Calculated properties

rVV10 run on Se8TaZr3 [P2/m] finished: V/N = 26 Å^3/atom
r²SCAN + spin-orbit coupling run on C18H14F2N2Si [P-1] finished: spin-splitting energy ΔE (VB) = 0.00 meV, linear spin-splitting coefficient for holes = 0.00 eV Å, conduction-band spin splitting = 0.00 meV, conduction band spin splitting parameter αc = 0.00 eV Å
r²SCAN with HSE06 band edges run on CdCu2GeS3Se [Cm], missing germanium atom (V_Ge), in the growth limit that most favours this defect finished: formation energy at the VBM for charge state +2 = 2.69 eV, formation energy at the VBM for charge state +1 = 3.15 eV, formation energy at the VBM for charge state -2 = 5.72 eV
DFT (r2SCAN) run on BiFMoO4 [C2/m] finished: E_above_hull = 14 meV/atom, cohesion energy = 4.92 eV/atom, calculated density = 5.21 g/cm3, spin-orbit-corrected formation energy per atom = -1.955 eV/atom
r²SCAN+U run on Ce2Cl5F2 [Cmmm] finished: m(Ce) = 0.52 Bohr magnetons
DFT (r2SCAN) run on Ce2Ni2Zn [Immm] finished: calculated density = 8.24 g/cm3
DFT (LDA) run on Cl6KV [F-43m] finished: ΔHf = -1.5 eV/atom
hybrid DFT (HSE06) run on ordered In0.75Ga0.25As [R3m] finished: theoretical band gap = 0.3 eV; vs experiment: In0.75Ga0.25As (alloy, F-43m): band gap = 0.57 eV (12 K, band-to-band photoluminescence peak)